Calculated properties

Crystal  Symmetry  experimental value  Functional  Compression modulus [GPa]
BaMgZn2Al  I-4m2  -  r²SCAN  44
Nb4Co2N  Fd-3m  -  r²SCAN  231
MnAl2Si  P4_2/mnm  -  r²SCAN  131
CoFeF4  P2_1/c  -  r²SCAN+U  113
Ag5Fe2F12  C2/m  -  r²SCAN+U  57
MgScInZn  Pmmm  -  HSE06  63
spinel CdCr2Se4  Fd-3m  bulk modulus 81 GPa (powder, 300 K, synchrotron XRD in helium)  r²SCAN  73
La2CoRu2  Immm  -  r²SCAN  96